DFT results

## LuAlF6 (space group Fm-3m)
PBE0 results
calculated band gap: 10.2 eV

## In (space group I4/mmm), +1.5% biaxial strain in the (001) plane, other dimensions held
DFT-PBEsol results
resistivity at 300 K: 9 μΩ cm
measured: unstrained In (A6, I4/mmm): resistivity = 8.37 μΩ cm

## MgPtF6 (space group R-3)
DFT-r2SCAN results
density: 5.65 g/cm³
energy above competing phases: -85 meV/atom
cohesive energy: 4.01 eV/atom

## TaVC2 (space group P-6m2)
r2SCAN+SOC results
volume: 12 Å³ per atom

## TiMo3 (space group Cmmm)
DFT-PBEsol results
resistivity at 300 K: 12 μΩ cm

## shcherbinaite (vanadium(V) oxide)
HSE03 results
calculated smallest direct gap: 3.331 eV
measured: smallest direct gap = 2.3 eV (powder, diffuse reflectance)

## KNbMoO6 (space group P1)
DFT-r2SCAN results
energy of formation: -2.5 eV per atom

## AuAg9In2 (space group P4/mmm), Pb substituting for In, 1 in 4
AM05 results
remark: doubtful: it includes the strain energy of another functional's geometry
substitution energy: 0.8 eV

## CsSrAu2Sb2 (space group P-3m1)
DFT-r2SCAN results
phonon-limited resistivity at 300 K along the best direction in r2SCAN: 15.61 μΩ cm
ratio of the highest to the lowest resistivity by direction in r2SCAN: 763.87
phonon-limited resistivity at 77 K by Ziman's formula in r2SCAN: 4.83 μΩ cm
rise of the phonon-limited resistivity with temperature at 300 K in r2SCAN: 0.35 % per K
Drude lifetime of the electrons at 300 K in r2SCAN: 17.9 fs
plasma energy in r2SCAN: 3.42 eV

## InPaF6 (space group P42/m)
DFT-r2SCAN results
density: 5.42 g/cm³
cohesive energy: 5.27 eV/atom

## Ba2SO (space group P4/mmm)
DFT-PBEsol results
density: 4.970 g/cm³
mean distance to the nearest neighbour: 2.997 Å
mean distance from S to its 6 nearest neighbours: 2.998 Å
mean distance from O to its 6 nearest neighbours: 2.998 Å

## LiRhAl2 (space group Fm-3m)
DFT-PBE results
energy of formation: -0.7 eV per atom

## Rb3LuGe3O9 (space group P212121)
DFT-r2SCAN results
density: 4.52 g/cm³
cohesive energy: 4.94 eV/atom

## LuOBiS2 (space group P4/nmm), sheet, 2 layers
r2SCAN+D3(BJ) results
cleavage energy: 0.6 J/m²

## CuCr2S3Cl (space group R-3m)
DFT-r2SCAN results
calculated least direct gap: 0.74 eV

## 3C-germanium carbide
DFT-r2SCAN results
static permittivity: 10

## Ni3InGaSe2 (space group R-3m)
DFT-r2SCAN results
energy of formation: -0.3 eV per atom

## cesium auride (space group Pm-3m), +1.2% isotropic strain within the (110) plane
RPBE+D3 results
volume: 47 Å³ per atom
measured: unstrained CsAu (Pm-3m): volume = 38.60 Å³/atom (293 K, diffraction)

## ordered Mg0.25Cd0.75Se (space group I-42m)
r2SCAN+rVV10 results
density: 5.06 g/cm³
energy above competing phases: 7 meV/atom
cohesive energy: 2.98 eV/atom

## Cs2GeH6 (space group Fm-3m)
DFT-PBEsol results
hole mass (harmonic mean over directions): 1.306 m_e
shear modulus (Hill average): 9.35 GPa
Young's modulus (Hill average): 23.94 GPa
elastic constant C11: 29.52 GPa
elastic constant C12: 12.41 GPa

## α-manganese(II) sulfide (space group Fm-3m)
r2SCAN linear response, Monte Carlo results
Néel temperature by linear response: 182 K
measured: Néel temperature = 160 K (α, approximate)

## AgAuF2 (space group I-42d)
DFT-r2SCAN results
net moment: 0.0 μB per atom

## TaNbP2 (space group P4/mmm)
r2SCAN+SOC results
energy of formation: -0.6 eV per atom

## In2PSb (space group R3m)
PET-OMAD-S (machine-learned potential) results
elastic constant C44: 17.81 GPa
Poisson's ratio (Hill average): 0.317
Vickers hardness (empirical estimate): 3.134 GPa
longitudinal speed of sound in a polycrystal: 3.810 km/s
transverse speed of sound in a polycrystal: 1.973 km/s
elastic Debye temperature: 212.2 K